With r2SCAN meta-GGA, we obtain for Ac2ZnO4 (P4/nmm) a density of 8.84 g/cm^3 and a crystal binding energy relative to isolated atoms of 5.86 eV atom⁻¹.

Calculations on TiBeBN (P-3m1) with r2SCAN meta-GGA yield a mean atomic volume of 8.0 Å³ per atom.

Calculations on Cs<sub>2</sub>TiF<sub>6</sub> (caesium hexafluorotitanate) (Fm-3m) with r2SCAN+rVV10 yield a density of 4.03 g/cm^3, a signed distance to the hull of all other phases (positive above) of 18 meV/atom and a crystal binding energy relative to isolated atoms of 4.89 eV atom⁻¹. Measurements on Cs2TiF6 (P-3m1) find a density of 4.1 g/cm³.

Calculations on CsCl-type YAu with r2SCAN meta-GGA yield a mean atomic volume of 23.0 Å³ per atom. As measured, it has a volume of 22.54 Å³/atom (diffraction).

Calculations on CaBe<sub>2</sub>AsP (Pnma) with r2SCAN meta-GGA yield a density of 3.35 g/cm^3, a signed distance to the hull of all other phases (positive above) of 30 meV/atom and a crystal binding energy relative to isolated atoms of 3.97 eV atom⁻¹.

With r2SCAN+U, we obtain for the potassium manganese fluoride K<sub>2</sub>Mn<sub>3</sub>F<sub>12</sub> (R-3m) a density of 3.12 g/cm^3 and a signed distance to the hull of all other phases (positive above) of 33 meV/atom.

Calculations on the gold silver antimonide AuAg<sub>2</sub>Sb (P3m1) with DFT (PBEsol) yield a mean atomic volume of 19.2 Å³ per atom.

Calculations on the thorium iridium silicide Th<sub>2</sub>IrSi<sub>3</sub> (P6/mmm) with r2SCAN meta-GGA yield a shear modulus of 80 GPa and a Young's modulus E of 202 GPa.

Calculations on AlB2-type niobium diboride (pressurized to 6 GPa) with r2SCAN meta-GGA yield a resistivity–mean free path product in the basal plane of 6.120 10⁻¹⁶ Ω m² and a ρ<sub>0</sub> × λ (∥ c) of 5.735 10⁻¹⁶ Ω m².

Calculations on Cu2Ge (P4/nmm) with DFT (PBEsol) yield a lowest Γ-point phonon frequency excluding acoustic modes (imaginary reported as negative) of 78.03 1/cm.

With PBE+D3(BJ), we obtain for a 2D slab of In<sub>4</sub>Se<sub>3</sub>S (Cm) (1 monolayer) an energy of cleavage of 0.30 J/m^2.

Calculations on the lutetium manganese sulfide Lu<sub>2</sub>MnS<sub>4</sub> (Fd-3m) with r2SCAN meta-GGA yield a calculated smallest direct gap of 1.96 eV.

With r2SCAN+U, we obtain for the potassium mercury cobalt oxide K<sub>2</sub>HgCoO<sub>4</sub> (C2) a density of 4.99 g/cm^3.

With isotropic Eliashberg theory in PBEsol, we obtain for Rh2IrH (P-3m1) a superconducting transition temperature from isotropic Eliashberg theory of 0.6 K.

With r2SCAN meta-GGA, we obtain for Li3Ni2H10 (Fmmm) a mean atomic volume of 8.3 Å³ per atom.

Calculations on Ca2Cu3Ga (Cm) with r2SCAN meta-GGA yield a density of 5.00 g/cm^3, a signed distance to the hull of all other phases (positive above) of 47 meV/atom, a crystal binding energy relative to isolated atoms of 3.33 eV atom⁻¹ and a DOS(E<sub>F</sub>) of 0.55 per eV per atom.

With DFT (PBE), we obtain for B1 hafnium monocarbide a density of states within about 0.2 eV of the Fermi energy of 0.141 states/eV per atom, an isotropically averaged Drude plasma energy of 3.541 eV and a direction-averaged ρλ of 27.43 10⁻¹⁶ Ω m².

Calculations on Hf<sub>3</sub>N<sub>4</sub> (hafnium(IV) nitride) (C2/m) with time-dependent LDA yield an energy loss at the strongest EEL peak by time-dependent density functional theory of 22.2 eV.

With r2SCAN meta-GGA, we obtain for intermetallic Li<sub>6</sub>Hg (R-3) a magnetization M of 0.00 μ_B/atom.

Calculations on hexagonal vanadium disilicide with DFT (PBEsol) yield an elastic modulus C<sub>33</sub> of 468.1 GPa, an elastic modulus C<sub>44</sub> of 140.1 GPa, a ν<sub>VRH</sub> of 0.172, a longitudinal wave velocity of the polycrystalline aggregate of 9.144 km/s, a polycrystalline shear wave velocity of 5.753 km/s and a Debye characteristic temperature from elastic data of 813.4 K. When VSi2 (P6422) is measured, the C33 is 422.3 GPa (experimental value quoted from Chu et al. 1996), the C44 is 135.7 GPa (experimental value quoted from Chu et al. 1996), the Poisson's ratio is 0.158 (single crystal, Hill average of measured single-crystal elastic constants), the longitudinal speed of sound is 8.76 km/s (by ultrasonic measurement), the transverse speed of sound is 5.54 km/s (by ultrasonic measurement) and the Debye temperature is 665 K (calorimetric, low-temperature specific heat).

With r2SCAN meta-GGA, we obtain for rock-salt potassium fluoride a mean atomic volume of 18.8 Å³ per atom. When it is measured, the volume is 19.11 Å³/atom (diffraction).

With DFT (PBEsol), we obtain for the strontium cadmium antimonide SrCd<sub>2</sub>Sb<sub>2</sub> (P-3m1) (remark: without LO-TO splitting) a top zone-centre optical mode of 140 1/cm.

Calculations on orthorhombic zinc germanium nitride(100) surface (11.0 Å thick) with HSE06@PBE yield a VBM depth below vacuum of 6.46 eV.

With DFT (PBEsol), we obtain for the titanium aluminum indium carbide Ti<sub>6</sub>AlInC<sub>2</sub> (Pmma) (2:2 superlattice) an enthalpy of formation of -0.63 eV atom⁻¹.